DFT results

Calculations on Y3PdIn3Si2 (No. 189) with r2SCAN yield an Y-site Vzz of -1.17 ×10²¹ V/m², an electric field gradient asymmetry η at the yttrium nucleus of 0.25, a Pd-site Vzz of -0.05 ×10²¹ V/m², an electric field gradient asymmetry η at the palladium nucleus of 0.00, an unsigned quadrupole coupling constant (QCC) of Pd of 0.821 MHz and a highest zero-field quadrupole resonance frequency of the Pd nuclei of 0.246 MHz.
With PBEsol, we obtain for V2Nb2CN3 (No. 25) a θD from elastic constants of 834.1 K.
With HSE06, we obtain for PbCd4Se5 (I-4) (remark: without LO-TO splitting) an ω_max(Γ) of 179 cm⁻¹.
With r2SCAN, we obtain for SrCuGe (Imm2) a volume-normalized absorption cross section of a small nanosphere in water (400–700 nm) of 15 μm²/μm³ and a volume-normalized absorption cross section of a small nanosphere in water (700–1350 nm) of 4.8 μm²/μm³.
With r2SCAN, we obtain for La2Au3Ga4Al (No. 115) a Poisson's ratio of 0.33, a mass per unit volume of 9.46 g/cc and a hydrostatic bulk modulus of 98.1 GPa.
With r2SCAN with spin–orbit coupling, we obtain for negative charge carriers (e⁻) in beta-tungstia (No. 60) a Seebeck coefficient S at room temperature and doping concentration 1e+18 cm⁻³ of -497 μV K⁻¹, a Seebeck coefficient S at room temperature and doping concentration 1e+19 cm⁻³ of -306 μV K⁻¹, a Seebeck coefficient S at room temperature and doping concentration 1e+20 cm⁻³ of -145 μV K⁻¹ and a Seebeck coefficient S at room temperature and doping concentration 1e+21 cm⁻³ of -26 μV K⁻¹.
Calculations on ZrPtSb (No. 62) with r2SCAN yield an ε2 at 0.5 eV excluding the intraband (Drude) term of 37, an ε2 at 0.75 eV excluding the intraband (Drude) term of 28, an ε2 at 1 eV excluding the intraband (Drude) term of 22, an ε2 at 1.25 eV excluding the intraband (Drude) term of 22, an ε2 at 1.5 eV excluding the intraband (Drude) term of 24 and an ε2 at 2 eV excluding the intraband (Drude) term of 20.
Calculations on MgSn2Cl6 (No. 12) with rev-vdW-DF2 yield an E_form of -1.5 eV/atom.
Calculations on ordered ZnSn0.5Ge0.5N2 (No. 82) with r2SCAN yield a largest thickness-shear coupling k² of 2.0 %, a highest transverse thin-film piezoelectric coefficient e31,f of 0.50 C/m2 and a largest energy harvesting figure of merit e31,f²/ε of 2.5 GPa.
Calculations on Mg substituting for Zn in wurtzite ZnTe (P63mc) (1 in 18) with LDA yield a calculated widest DOS gap near the Fermi level EF of 1.393 eV and a calculated gap between the highest occupied and lowest unoccupied levels of 1.393 eV. Measurements on ZnTe (P63mc) find a band gap of 2.3 eV (nanostructure, micro-photoluminescence of single nanowires at room temperature).
With TM, we obtain for Cs3SF (Pm-3m) an electron band mass of 0.29 m_e.
Calculations on Ca2Cu2Al3 (C2/m) with r2SCAN yield a Cu 3d electron count per atom (filled states) of 9.7, a DOS-weighted average of E − EF over occupied Cu 3d states of -3.71 eV, an Al 3p electron count per atom (filled states) of 2.8 and a DOS-weighted average of E − EF over occupied Al 3p states of -2.83 eV.
Calculations on AgScS2 (R-3m) with r2SCAN shifted to the HSE06 gap yield a static refractive index n(0) of 2.46, a high-frequency dielectric constant ε∞ of 6.07, a n(589 nm) of 2.65, a double refraction at long wavelengths of 0.146, a birefringence at 589 nm of 0.143 and a photon energy at which the direct absorption coefficient reaches 1 μm⁻¹ of 3.28 eV.
Calculations on CsGeO6Br (No. 149) with MACE-MPA-0 (machine-learned potential) (remark: without LO-TO splitting) yield an ω_max(Γ) of 653 cm⁻¹.
With r2SCAN, we obtain for CaMn4Al8 (No. 139) a maximum phonon frequency of 395 cm⁻¹, a phonon band center of 231 cm⁻¹, a ΘD from the first moment of the phonon DOS of 442 K, a width of the widest forbidden frequency range between phonon bands of 0 cm⁻¹, a zero-point vibrational energy (ZPVE) of 42.9 meV atom⁻¹ and a gravimetric heat capacity at constant volume (298 K) of 0.611 J/(g K).
With r2SCAN+rVV10, we obtain for Sb2Se2S (No. 166) an energy above hull (E_hull) of 24 meV atom⁻¹, a cohesive energy (E_coh) of 3.09 eV/atom, a mass per unit volume of 5.50 g/cc and a formation energy per atom including spin-orbit coupling of -0.266 eV/atom.